Compound; Space group; System; measured; Method; Remark; Result
GaIn₅Mg₆; C2/m, #12; -; -; r2SCAN meta-GGA; -; "average QTAIM charge of Mg 1.41 e; average QTAIM charge of In -1.40 e; average QTAIM charge of Ga -1.49 e"
GeMg₂Te₄; Pnma, #62; -; -; r²SCAN+rVV10; -; bulk elastic modulus 38 GPa
CoSeTe; P3m1, #156; -; -; r²SCAN+rVV10; -; "ε_1 at 633 nm 3.8; imaginary permittivity ε″ at 633 nm 20"
α-BeO; -; -; band gap 10.6 eV; DD-RSH-CAM; -; calculated band gap 11.70 eV
YbCo2Ge2; I4/mmm; -; -; r2SCAN meta-GGA; -; mean atomic volume 15.5 Å³ per atom
GaInMgSe₄; I4̄, #82; at T = 600 K; -; r²SCAN+rVV10; -; "ω at 50% κ_ph accumulation (100 nm grains) 41 cm⁻¹; ω at 90% κ_ph accumulation (100 nm grains) 85 cm⁻¹"
SrRuTeO6; P312; at 600 K; -; r2SCAN meta-GGA; -; "wavenumber below which vibrational modes carry 50% of the heat current 67 cm⁻¹; wavenumber below which vibrational modes carry 90% of the heat current 172 cm⁻¹"
Ga₄O₁₂SbSc₃; P2, #3; -; -; GGA-PBEsol; -; "directionally averaged hole effective mass (harmonic mean) 1.712 m_e; Hill shear modulus 53.96 GPa; Hill-averaged Young's modulus 140.1 GPa; maximum zone-centre vibrational frequency of the computational cell 753.2 cm⁻¹; Poisson's ratio ν_H in the Hill approximation 0.298; isotropic aggregate V_P 6.087 km/s"
Be2SnSiAs4; I-4; +1.6% biaxial strain in the (110) plane, other dimensions held; -; GGA-PBEsol; without LO-TO splitting; highest phonon wavenumber at q = 0 (without LO–TO splitting) 532 cm⁻¹
Au₄MgTi; -; slab cut parallel to the (010) plane, ~9 Å slab cut parallel to {001} of the tetragonal parent structure, with Cu occupying the outermost Au sites; -; GGA-PBEsol; -; calculated band gap 0.00 eV
Ga₅In₂P₆Sb; R3m, #160; ε_biax = +2.25% in the (0001) plane; -; HSE06 hybrid DFT; -; "calculated minimum direct band gap 0.672 eV; strain energy per atom 11.12 meV atom⁻¹; direction-averaged in-plane stress σ_ip (positive for tension) 3.442 GPa"
FeIrMn₂; P3₁21, #152; (022̄1) face; -; r2SCAN meta-GGA; -; surface energy γ 1.97 J/m2
As₂Cd; P2₁/c, #14; -; As2Cd (I4122): hole mass 0.094 m_e (along c, cyclotron resonance), hole mass 0.346 m_e (in the basal plane, cyclotron resonance); r²SCAN+rVV10; -; "m*_h,∥c 0.11 m_e; effective mass of holes normal to the (100) plane 1.1 m_e; effective hole mass parallel to b 5.4 m_e"
Ca₃CuLi₈N₁₂P₃Sr₃; P2₁, #4; -; -; HSE06 hybrid DFT; -; "calculated band gap including spin-orbit coupling 3.18 eV; crystal density 3.47 g/cm^3; decomposition energy (negative if stable) 29 meV atom⁻¹"
orthorhombic SiSe₂(100) covered by pyroxene-type BiGaO₃(001); -; -; -; r²SCAN+rVV10 with HSE06 band edges; -; "valence-band edge of BiGaO₃ above that of SiSe₂ -0.67 eV; conduction-band edge of BiGaO₃ above that of SiSe₂ -0.39 eV"
As₂Ga₂O₇Sr; R32, #155; -; -; r2SCAN meta-GGA; -; "average QTAIM charge of Sr 1.72 e; average QTAIM charge of Ga 1.95 e; average QTAIM charge of As 1.77 e; average QTAIM charge of O -1.31 e"
Ba3Pd2Au3; P-62m; -; -; r2SCAN meta-GGA; -; enthalpy of formation -0.69 eV atom⁻¹
Fe₂LaO₆Sn; P1, #1; -; -; r²SCAN+U shifted to the HSE06 gap; -; "calculated absorption edge offset above E_g 1.40 eV; E_onset (direct absorption, α = 10/μm) 3.45 eV; linear absorption coefficient (direct transitions, 589 nm) 0.00 per μm; limiting efficiency of a 0.5-micrometre-thick solar cell based on the direct absorption spectrum 2.1 %"
CuSe₇SiY₃; P6₃, #173; at T = 300 K; -; r2SCAN meta-GGA; -; "median free path of the heat carriers 24 nm; v_median of heat-carrying phonons 2.2 km/s; median heat-carrier lifetime 10 ps"
Bi2Sb4SeTe8; Cm; sheet, 2 layers; -; PET-OMat-S+D3(BJ) (machine-learned potential); -; cleavage energy 0.39 J/m2
AlAu₂Sr; R3̄m, #166; -; -; PET-MAD-S 1.6 (machine-learned potential); without LO-TO splitting; highest phonon wavenumber at q = 0 (without LO–TO splitting) 264 cm⁻¹
CuPrSi; P6₃/mmc, #194; -; -; r2SCAN meta-GGA; -; "lightness in the CIE L*a*b* color space 64; a* coordinate in CIELAB color space 12; b* 4; CIELAB chroma 12"
O₃RaZr; Pm3̄m, #221; -; -; HSE06 hybrid DFT; -; calculated minimum direct band gap 4.839 eV
Ag₃GaZn; C2/m, #12; -; -; r2SCAN meta-GGA; -; "hyperbolic window width 0.00 eV; average interband ε₂ between 800 and 2500 nm 44"